First-principles data

In experiments on FK (Fm-3m), the linear thermal expansion coefficient is 31.4 10⁻⁶/K (300 K), the Grüneisen parameter is 1.45 (298.15 K, thermodynamic), the heat capacity is 49 J/(mol K) (300 K) and the standard entropy is 67 J/(mol K) (298 K). We ran PET-OMAD-S (machine-learned potential) on rock salt FK and found that its mean linear thermal expansion coefficient at 300 K is 38.13 10⁻⁶/K, its mean Grüneisen parameter at 300 K is 1.711, its heat capacity at constant pressure at 300 K is 50.18 J/(mol K) and its entropy at 298.15 K is 68.24 J/(mol K).
In the lab, Ba (Im-3m) at ambient pressure shows a heat capacity of 28.1 J/(mol K) (298 K). In the lab, Ba (bcc, Im-3m) at ambient pressure shows a linear thermal expansion coefficient of 19 10⁻⁶/K (273 to 373 K), a Grüneisen parameter of 0.9 and a standard entropy of 62.8 J/(mol K) (298 K). When Ba (space group Im-3m, No. 229) (under 1.5 GPa) is calculated with LDA, the mean linear thermal expansion coefficient at 300 K is 2.171 10⁻⁶/K, the mean Grüneisen parameter at 300 K is 0.096, the heat capacity at constant pressure at 300 K is 25.64 J/(mol K) and the entropy at 298.15 K is 61.26 J/(mol K).
Measurements on Pb (Fm-3m) at ambient pressure find a Grüneisen parameter of 2.73 (298 K, from thermal expansion data) and a heat capacity of 26 J/(mol K) (273 K). Measurements on Pb (fcc, Fm-3m) at ambient pressure find a linear thermal expansion coefficient of 29.5 10⁻⁶/K (283 to 373 K) and a standard entropy of 64.8 J/(mol K) (298 K). When Pb (space group Fm-3m, No. 225) (under 2 GPa) is calculated with PBEsol, the mean linear thermal expansion coefficient at 300 K is 18.73 10⁻⁶/K, the mean Grüneisen parameter at 300 K is 2.204, the heat capacity at constant pressure at 300 K is 26.07 J/(mol K) and the entropy at 298.15 K is 60.32 J/(mol K).
In the lab, INa (Fm-3m) at ambient pressure shows a linear thermal expansion coefficient of 45 10⁻⁶/K (295 K, compiled room-temperature measurements), a heat capacity of 52.1 J/(mol K) (298 K) and a standard entropy of 98.5 J/(mol K) (298 K). In the lab, INa (rock salt, Fm-3m) at ambient pressure shows a Grüneisen parameter of 1.744 (single crystal, 300 K, thermodynamic). We ran PBE on B1 INa (under 2 GPa) and found that its mean linear thermal expansion coefficient at 300 K is 28.68 10⁻⁶/K, its mean Grüneisen parameter at 300 K is 1.612, its heat capacity at constant pressure at 300 K is 50.74 J/(mol K) and its entropy at 298.15 K is 92.36 J/(mol K).
We ran PBEsol on Al2CoRu (space group P4/mmm, No. 123) and found that its mean linear thermal expansion coefficient at 300 K is 8.290 10⁻⁶/K, its mean Grüneisen parameter at 300 K is 1.714, its heat capacity at constant pressure at 300 K is 89.92 J/(mol K) and its entropy at 298.15 K is 93.28 J/(mol K).
Experimentally, NaBr (Fm-3m) has a linear thermal expansion coefficient of 42 10⁻⁶/K (300 K), a Grüneisen parameter of 1.56, a heat capacity of 51.4 J/(mol K) (298 K) and a standard entropy of 86.82 J/(mol K) (single crystal, 298.15 K, low-temperature calorimetry). We ran PBE on rock-salt NaBr (space group Fm-3m) and found that its mean linear thermal expansion coefficient at 300 K is 44.59 10⁻⁶/K, its mean Grüneisen parameter at 300 K is 1.769, its heat capacity at constant pressure at 300 K is 52.20 J/(mol K) and its entropy at 298.15 K is 89.10 J/(mol K).
When Ge (Fd-3m) is measured, the linear thermal expansion coefficient is 5.75 10⁻⁶/K (diamond cubic, 298 K), the Grüneisen parameter is 0.76 (high-temperature value, thermal expansion), the heat capacity is 23.4 J/(mol K) (diamond, 298 K) and the standard entropy is 31.09 J/(mol K) (298.15 K, evaluated compilation). When diamond-cubic Ge (space group Fd-3m) is calculated with PET-OMAD-S (machine-learned potential), the mean linear thermal expansion coefficient at 300 K is 5.424 10⁻⁶/K, the mean Grüneisen parameter at 300 K is 0.610, the heat capacity at constant pressure at 300 K is 23.24 J/(mol K) and the entropy at 298.15 K is 32.95 J/(mol K).
Measurements on GaSb (F-43m) find a linear thermal expansion coefficient of 6.2 10⁻⁶/K (zincblende, 300 K), a Grüneisen parameter of 0.75 (high-temperature value, thermal expansion), a heat capacity of 48.5 J/(mol K) (298.15 K) and a standard entropy of 75 J/(mol K) (zincblende, 298 K). We ran PBEsol on zinc blende GaSb and found that its mean linear thermal expansion coefficient at 300 K is 6.455 10⁻⁶/K, its mean Grüneisen parameter at 300 K is 0.728, its heat capacity at constant pressure at 300 K is 47.80 J/(mol K) and its entropy at 298.15 K is 77.32 J/(mol K).
Experimentally, CHf (Fm-3m) has a linear thermal expansion coefficient of 6.59 10⁻⁶/K (polycrystal, 298 to 885 K, interferometric dilatometry), a heat capacity of 34.43 J/(mol K) (298 K) and a standard entropy of 39.5 J/(mol K) (cubic, 298 K). We ran PET-OMAD-S (machine-learned potential) on rock salt CHf and found that its mean linear thermal expansion coefficient at 300 K is 6.545 10⁻⁶/K, its mean Grüneisen parameter at 300 K is 1.716, its heat capacity at constant pressure at 300 K is 38.74 J/(mol K) and its entropy at 298.15 K is 41.92 J/(mol K).
When F6LiP (space group R-3, No. 148) is calculated with PBEsol (remark: doubtful), the mean linear thermal expansion coefficient at 300 K is 50.23 10⁻⁶/K, the thermal expansion coefficient across the c axis at 300 K is 62.14 10⁻⁶/K, the thermal expansion coefficient along the c axis at 300 K is 26.41 10⁻⁶/K, the mean Grüneisen parameter at 300 K is 1.022, the heat capacity at constant pressure at 300 K is 151.20 J/(mol K) and the entropy at 298.15 K is 156.80 J/(mol K).
Experiment gives BAs (F-43m) a linear thermal expansion coefficient of 3.85 10⁻⁶/K (cubic, X-ray diffraction), a Grüneisen parameter of 0.82 (295 K, from measured expansion), a heat capacity of 34 J/(mol K) (zincblende, 300 K) and a standard entropy of 31.5 J/(mol K) (298 K). We ran PBEsol on cubic BAs (space group F-43m) and found that its mean linear thermal expansion coefficient at 300 K is 3.963 10⁻⁶/K, its mean Grüneisen parameter at 300 K is 0.805, its heat capacity at constant pressure at 300 K is 34.36 J/(mol K) and its entropy at 298.15 K is 31.50 J/(mol K).
We ran PBEsol on B2 MgTl (space group Pm-3m) and found that its mean linear thermal expansion coefficient at 300 K is 28.45 10⁻⁶/K, its mean Grüneisen parameter at 300 K is 1.965, its heat capacity at constant pressure at 300 K is 51.68 J/(mol K) and its entropy at 298.15 K is 97.08 J/(mol K).
In experiments on FNa (Fm-3m), the linear thermal expansion coefficient is 31.7 10⁻⁶/K (300 K), the Grüneisen parameter is 1.5 (NaCl structure, high-temperature limit), the heat capacity is 46.8 J/(mol K) (298 K) and the standard entropy is 51.3 J/(mol K) (villiaumite). We ran PBEsol on rock salt FNa and found that its mean linear thermal expansion coefficient at 300 K is 31.67 10⁻⁶/K, its mean Grüneisen parameter at 300 K is 1.567, its heat capacity at constant pressure at 300 K is 47.20 J/(mol K) and its entropy at 298.15 K is 51.24 J/(mol K).
Measurements on Ag (Fm-3m) find a linear thermal expansion coefficient of 19.1 10⁻⁶/K (fcc, 273 to 373 K), a Grüneisen parameter of 2.4 (fcc, 298 K, from expansion, compressibility and heat capacity), a heat capacity of 25.2 J/(mol K) (293 K, purest) and a standard entropy of 42.6 J/(mol K) (fcc, 298 K). When fcc Ag is calculated with PET-OMAD-S (machine-learned potential), the mean linear thermal expansion coefficient at 300 K is 17.03 10⁻⁶/K, the mean Grüneisen parameter at 300 K is 2.369, the heat capacity at constant pressure at 300 K is 25.12 J/(mol K) and the entropy at 298.15 K is 40.74 J/(mol K).
When Cs2FH (space group P4/mmm, No. 123) is calculated with PBEsol, the mean linear thermal expansion coefficient at 300 K is 42.84 10⁻⁶/K, the mean Grüneisen parameter at 300 K is 1.680, the heat capacity at constant pressure at 300 K is 92.52 J/(mol K) and the entropy at 298.15 K is 166.32 J/(mol K).
When CaTl (space group R-3m) is calculated with PBEsol, the mean linear thermal expansion coefficient at 300 K is 20.14 10⁻⁶/K, the mean Grüneisen parameter at 300 K is 1.525, the heat capacity at constant pressure at 300 K is 50.74 J/(mol K) and the entropy at 298.15 K is 96.12 J/(mol K).